{"formula": "rocksalt LiBr", "sg": "Fm-3m, No. 225", "lab value": "static permittivity = 13.2 (table mostly at 300 K)", "xc": "DFT-PBEsol", "static dielectric constant": 12.4}
{"formula": "NaLuRuH6", "sg": "F-43m, No. 216", "xc": "DFT (r2SCAN)", "static dielectric constant": 12.4}
{"formula": "KNaLi2Te2", "sg": "P4mm", "xc": "DFT-PBEsol", "static dielectric constant": 11.1}
{"formula": "TiS3", "sg": "Cmcm, No. 63", "xc": "r²SCAN and r²SCAN+rVV10", "static dielectric constant": 13.3}
{"formula": "Li2In2SiS6", "sg": "Cc", "xc": "DFT (r2SCAN)", "static dielectric constant": 8.9}
{"formula": "LuCuO2", "sg": "R-3m, No. 166", "xc": "DFT-PBEsol", "static dielectric constant": 11.2}
{"formula": "In2AlGa3P6", "sg": "P1, No. 1", "xc": "DFT (r2SCAN)", "static dielectric constant": 11.6}
{"formula": "TlErSe2", "sg": "R-3m, No. 166", "xc": "r²SCAN and r²SCAN+rVV10", "static dielectric constant": 21.0}
{"formula": "Zn2SeS", "sg": "R3m", "xc": "DFT (r2SCAN)", "static dielectric constant": 9.1}
{"formula": "6H-B Ba3NiSb2O9", "lab value": "Ba3NiSb2O9 (P63/mmc): static permittivity = 14 (ceramic, at 7.8 GHz)", "xc": "r²SCAN, with PBEsol+U's ε∞", "static dielectric constant": 18.7}
{"formula": "SbO2F", "sg": "Cc, No. 9", "xc": "DFT (r2SCAN)", "static dielectric constant": 11.7}
{"formula": "ordered In0.5Ga0.5F3", "sg": "R-3, No. 148", "xc": "DFT (r2SCAN)", "static dielectric constant": 6.0}
{"formula": "Ba6Y2W3O18", "sg": "R-3m, No. 166", "xc": "DFT (r2SCAN)", "static dielectric constant": 31.7}
{"formula": "BiIn2GaS6", "sg": "P21/m, No. 11", "xc": "r²SCAN and r²SCAN+rVV10", "static dielectric constant": 18.7}
{"formula": "K2HfF4BrCl", "sg": "Cm", "xc": "DFT (r2SCAN)", "static dielectric constant": 6.8}
{"formula": "In4Al3P6As", "sg": "Cm, No. 8", "case": "fixed In4Al3P6Sb cell", "xc": "DFT-PBEsol", "remark": "doubtful", "static dielectric constant": 13.1}
{"formula": "Si", "lab value": "static permittivity = 11.7 (diamond)", "xc": "r²SCANh", "static dielectric constant": 11.1}
{"formula": "RbLiGeF6", "sg": "P312, No. 149", "case": "applied [0001]–[1-100] shear of +2.4%", "xc": "DFT-PBEsol", "static dielectric constant": 5.2}
{"formula": "ZnAlBO4", "sg": "I-4, No. 82", "case": "(001) plane strained biaxially by -0.8%", "xc": "DFT (r2SCAN)", "static dielectric constant": 6.7}
{"formula": "cubic perovskite CsMnCl3", "xc": "r²SCAN+U+rVV10 and HSE06", "static dielectric constant": 9.0}
{"formula": "Li3MoO3F3", "sg": "R3", "case": "-1% biaxial strain in the (0001) plane", "xc": "DFT-PBEsol", "static dielectric constant": 10.0}
{"formula": "BaPb2BrF5", "sg": "P4/nmm", "xc": "DFT (r2SCAN)", "static dielectric constant": 22.1}
{"formula": "NiCoMnF6", "sg": "P42nm, No. 102", "xc": "r²SCAN+U and HSE06", "static dielectric constant": 5.9}
{"formula": "CoSb2F12", "sg": "P-1, No. 2", "xc": "r²SCAN+U+rVV10 and HSE06", "static dielectric constant": 4.6}
{"formula": "Y2WO6", "sg": "P212121, No. 19", "xc": "DFT (r2SCAN)", "static dielectric constant": 23.6}
{"formula": "Cu2InAlS4", "sg": "I-4", "xc": "DFT (r2SCAN)", "static dielectric constant": 9.3}
{"formula": "BeZn4S5", "sg": "I-4m2, No. 119", "case": "(001) plane strained biaxially by +1.2%", "xc": "DFT (r2SCAN)", "static dielectric constant": 8.5}
{"formula": "Sc2BiSb5S12", "sg": "P1, No. 1", "xc": "DFT-PBEsol", "static dielectric constant": 31.1}
{"formula": "MgZn3O4", "sg": "Cm", "xc": "r²SCANh", "static dielectric constant": 7.6}
{"formula": "Ba2CdH6", "sg": "P-3m1, No. 164", "xc": "DFT-PBEsol", "remark": "doubtful", "static dielectric constant": 18.3}
{"formula": "CaGaTaO5", "sg": "C2/c, No. 15", "xc": "DFT-PBEsol", "static dielectric constant": 33.8}
{"formula": "AgTaO3", "sg": "C2/m, No. 12", "case": "(010) plane strained biaxially by +0.8%", "lab value": "unstrained AgTaO3 (R3c): static permittivity = 150 (powder, dielectric measurement at 1 MHz)", "xc": "DFT-PBEsol", "static dielectric constant": 14.1}